{"compound": "CNbV", "space_group": "#156", "method": "PBE", "formation energy [eV atom⁻¹]": -0.48}
{"compound": "HLi3Pd2", "space_group": "#164", "method": "isotropic Eliashberg theory in r²SCAN", "r2SCAN-based critical temperature within the isotropic Migdal–Eliashberg formalism [K]": 0.0}
{"compound": "Ga3P2As", "space_group": "I-4m2", "method": "PBEsol", "unit cell dimension a [Å]": 3.900, "c [Å]": 16.51, "ρ_calc [g/cm³]": 4.577, "average nearest-neighbor distance [Å]": 2.377}
{"compound": "H4Mg3O5", "space_group": "#164", "system": "under uniaxial strain of -1% in the [1-100] direction", "method": "r²SCAN+rVV10", "average electron effective mass [m_0]": 0.45}
{"compound": "PtSc2Si", "space_group": "#225", "method": "r2SCAN", "ρ_calc [g/cm³]": 7.23, "decomposition energy (negative if stable) [meV per atom]": 195, "cohesive energy of the solid [eV atom⁻¹]": 5.50, "total DOS at the Fermi energy [per eV per atom]": 0.46}
{"compound": "Be2F5Tl", "space_group": "#150", "method": "r2SCAN", "EST(h⁺) [eV]": 1.76, "depth of the in-gap state of the self-trapped hole [eV]": 3.89}
{"compound": "C15 Zn2Zr", "space_group": "#227", "method": "PET-MAD-S 1.6 (machine-learned potential)", "atomic volume [Å^3/atom]": 16.4, "measured": "volume 16.86 Å³/atom (diffraction)"}
{"compound": "HgLi2", "space_group": "#191", "method": "r2SCAN", "ρ_calc [g/cm³]": 6.95, "decomposition energy (negative if stable) [meV per atom]": 42, "cohesive energy of the solid [eV atom⁻¹]": 1.49, "total DOS at the Fermi energy [per eV per atom]": 0.36}
{"compound": "Be2CoIr", "space_group": "#225", "method": "r2SCAN", "ρ_calc [g/cm³]": 11.33, "decomposition energy (negative if stable) [meV per atom]": 45, "cohesive energy of the solid [eV atom⁻¹]": 5.28}
{"compound": "AlGaN2", "space_group": "#166", "method": "PBEsol", "C33 [GPa]": 588.5, "C44 [GPa]": 146.1, "polycrystalline Poisson's ratio ν (Hill average)": 0.211, "speed of sound (longitudinal, polycrystalline) [km/s]": 9.104, "transverse elastic wave velocity in the polycrystal [km/s]": 5.512, "ΘD (elastic) [K]": 876.8}
{"compound": "L12 YPt3", "space_group": "Pm-3m", "method": "PBEsol", "lowest ω_opt(Γ) (< 0 if imaginary) [cm⁻¹]": 124.0, "electron-phonon coupling constant λ": 0.280, "electronic MFP λe (T = 300 K) [nm]": 10.76}
{"compound": "K2TiCl6", "space_group": "I4/m", "method": "DD-r²SCANH", "computed E_gap [eV]": 4.89}
{"compound": "CoI4Rb2", "space_group": "#11", "method": "PBE", "computed minimum direct band gap [eV]": 0.97}
{"compound": "Cr3MoO8", "space_group": "#65", "system": "1.5 GPa", "method": "PBEsol", "near-Fermi-level density of states (DOS, window half-width ≈ 0.4 eV) [states/eV per atom]": 0.362, "electron spin polarization in an energy window around EF [%]": 75.62, "largest atomic spin magnetic moment [μB]": 2.507}
{"compound": "Br6Cs2InSc", "space_group": "#225", "method": "r²SCAN+rVV10", "decomposition energy (negative if stable) [meV per atom]": 39}
{"compound": "BaBiCs", "space_group": "#216", "method": "PBE", "ρ_calc [g/cm³]": 4.74, "cohesive energy of the solid [eV atom⁻¹]": 2.30}
{"compound": "Co6Mn3SbSn2", "space_group": "#71", "method": "r2SCAN", "formation energy [eV atom⁻¹]": -0.16}
{"compound": "In3P2Sb(1 0 0) surface", "space_group": "#119", "system": "d_slab = 6.5 Å", "method": "LDA", "E_vac − E_VBM [eV]": 4.88}
{"compound": "AsLu2O8V", "space_group": "#119", "method": "PBEsol", "GH [GPa]": 59.03, "E_VRH [GPa]": 156.1, "highest Γ-point phonon frequency of the simulation cell [cm⁻¹]": 899.8, "mixing energy relative to LuVO4 and LuAsO4 in the I41/amd structure [meV per atom]": 0.299, "polycrystalline Poisson's ratio ν (Hill average)": 0.322, "speed of sound (longitudinal, polycrystalline) [km/s]": 5.842}
{"compound": "BaO6Pb2Te", "space_group": "#148", "method": "r2SCAN", "ε∞ (r2SCAN)": 4.48}
{"compound": "As3LiSi2", "space_group": "#9", "method": "r²SCAN+D4", "ρ_calc [g/cm³]": 3.77, "decomposition energy (negative if stable) [meV per atom]": 30}
{"compound": "Cl2Ti", "space_group": "#164", "system": "double counting: following, kelvin: 600", "method": "PBEsol+DMFT at 600 K, paramagnetic", "paramagnetic bandgap Eg calculated with DMFT [eV]": 1.5, "largest dynamically screened local magnetic moment along a single axis in the paramagnetic phase (DMFT) [μB]": 2.0, "largest DMFT instantaneous local moment m_inst along the spin quantisation axis [μB]": 2.08}
{"compound": "Ti", "space_group": "Fm-3m", "system": "at 4 GPa", "method": "PBEsol", "unit cell dimension a [Å]": 4.012, "ρ_calc [g/cm³]": 4.923, "average nearest-neighbor distance [Å]": 2.837, "minimum first-shell distance around Ti [Å]": 2.837, "largest Ti–ligand distance in the first coordination shell [Å]": 2.837, "volumetric strain [%]": -3.243, "measured": "Ti (P63/mmc) at ambient pressure: density 4.5 g/cm³ (298 K); Ti (fcc, Fm-3m): a = 4.116 Å (film, nanostructure, nanocrystalline, ECR plasma sputtered on NaCl, X-ray and electron diffraction)"}
{"compound": "KLi2CrF6", "space_group": "P-31m", "method": "r²SCAN+U", "atomic volume [Å^3/atom]": 14.4}